First-principles data

Crystal  Space group  System  measured  Method  Remark  Result
Ga3AlO6  Pna21  -  Al0.5Ga1.5O3 (alloy, monoclinic beta, C2/m): band gap = 5.15 eV (film, XPS energy loss onset)  HSE06  -  calculated smallest direct band-gap energy Eg,dir 4.74 eV; bandgap calculated with spin–orbit coupling (SOC) 4.74 eV
ε-FeSi-type nickel monosilicide  -  under biaxial strain of -1% in the (001) plane  -  HSE06  -  lowest optical phonon frequency at Γ (imaginary shown as negative) 74.72 cm^-1
Ga₂Si₂Se₇  C2/m  -  -  SevenNet-0 (machine-learned potential)  -  lowest optical phonon frequency at Γ (imaginary shown as negative) -47.06 cm^-1
amorphous Sc2O3  -  interstitial O, mean over sites  -  r²SCAN  the same calculation in HSE06 failed its lab check; a learned potential made the glass  donor level (0/+) above Ev 0.16 eV; acceptor level (-/0) above Ev 1.35 eV; double acceptor level (2-/-) above Ev 0.72 eV; transition level (2-/0) above Ev 1.03 eV